Computed values

Mg3NiPt2 (space group Cmmm) | DFT (r2SCAN) | calculated band gap including spin-orbit coupling 0.00 eV
Ag5PTe6 (space group C2/m) | hybrid DFT (HSE06) | calculated band gap including spin-orbit coupling 0.00 eV
Mg2Ir5GeB2 (space group P4/mbm) | DFT (r2SCAN) | calculated band gap including spin-orbit coupling 0.00 eV
TeSe (space group I4/m) | r2SCAN+rVV10 | calculated band gap including spin-orbit coupling 0.00 eV [observed: Se0.5Te0.5 (alloy, P3121): optical gap 0.75 eV (approximate, nominal composition, optical absorption)]
(BaxSr1−x)2In2O5 (x = 0.643) (space group Ima2), random solid solution | hybrid DFT (HSE06) | calculated band gap including spin-orbit coupling 2.26 eV | calculated direct band gap 2.26 eV | calculated band-gap bowing -0.12 eV
Ag14AlSn (space group Amm2) | DFT (r2SCAN) | calculated band gap including spin-orbit coupling 0.00 eV
Au4AlSn (space group C2/m) | DFT (r2SCAN) | calculated band gap including spin-orbit coupling 0.00 eV
Sr2Au3Sn4Bi (space group P-4m2) | DFT (r2SCAN) | calculated band gap including spin-orbit coupling 0.00 eV
Y2AuAl (space group Amm2) | DFT (r2SCAN) | calculated band gap including spin-orbit coupling 0.00 eV
PdPt3 (space group Cmmm) | DFT (r2SCAN) | calculated band gap including spin-orbit coupling 0.00 eV
Nb6W2Mo (space group C2/m) | DFT (r2SCAN) | calculated band gap including spin-orbit coupling 0.00 eV
Bi15Po2O16Cl15 (space group P4mm) | HSE06+D3 | calculated band gap including spin-orbit coupling 1.23 eV | ρ 8.15 g/cm3 | ΔE vs. competing phases 37 meV/atom
AgBi2PdO6 (space group R3) | DFT (r2SCAN) | calculated band gap including spin-orbit coupling 0.00 eV
SnAsTe3 (space group P21/m) | hybrid DFT (HSE06) | calculated band gap including spin-orbit coupling 0.00 eV
SrCaAgAu (space group F-43m) | DFT (r2SCAN) | calculated band gap including spin-orbit coupling 0.00 eV
ZnSn0.625Ge0.375P2 (space group I-42d), random alloy | hybrid DFT (HSE06) | calculated band gap including spin-orbit coupling 1.74 eV
FrPdH2 (space group Cmcm) | hybrid DFT (HSE06) | calculated band gap including spin-orbit coupling 0.00 eV
LiBa4Pa3S12 (space group Im-3m) | hybrid DFT (HSE06) | calculated band gap including spin-orbit coupling 2.49 eV
CuCrHfS4 (space group P21/m) | DFT (r2SCAN) | calculated band gap including spin-orbit coupling 0.00 eV
titanium(IV) sulfide (space group R-3m) | hybrid DFT (HSE06) | calculated band gap including spin-orbit coupling 0.61 eV [observed: TiS2 (CdI2 type, P-3m1): band gap 0.3 eV (single crystal)]
AuTe2I (space group Pmma) | r2SCAN+rVV10 | calculated band gap including spin-orbit coupling 0.00 eV
Hf2IrAu3 (space group P4mm) | DFT (r2SCAN) | calculated band gap including spin-orbit coupling 0.00 eV
Sb17S27 (space group P1) | r2SCAN+rVV10 | calculated band gap including spin-orbit coupling 0.00 eV
Ti4NiIr3 (space group I4/mmm) | DFT (r2SCAN) | calculated band gap including spin-orbit coupling 0.00 eV
Zr3Te4 (space group P63/m) | hybrid DFT (HSE06) | calculated band gap including spin-orbit coupling 0.00 eV
Tl3BiTe (space group P21/m) | hybrid DFT (HSE06) | calculated band gap including spin-orbit coupling 0.00 eV
Zr2N2Te (space group P-3m1) | DFT (r2SCAN) | calculated band gap including spin-orbit coupling 0.00 eV
Ir2Cu3Zn3 (space group Pmmm) | DFT (r2SCAN) | calculated band gap including spin-orbit coupling 0.00 eV
AgGaSSe (space group I-42d), random solid solution | hybrid DFT (HSE06) | calculated band gap including spin-orbit coupling 1.76 eV | calculated band-gap bowing 0.18 eV [observed: AgGaSSe (alloy, I-42d): band gap 2.33 eV (nanostructure, UV-vis absorption edge extrapolation)]
Cu2HfGa (space group P63/mmc) | DFT (r2SCAN) | calculated band gap including spin-orbit coupling 0.00 eV
MoPt2 (space group Cmcm) | DFT (r2SCAN) | calculated band gap including spin-orbit coupling 0.00 eV
Cu3SnSeS3 (space group Cm) | DFT (r2SCAN) | calculated band gap including spin-orbit coupling 0.00 eV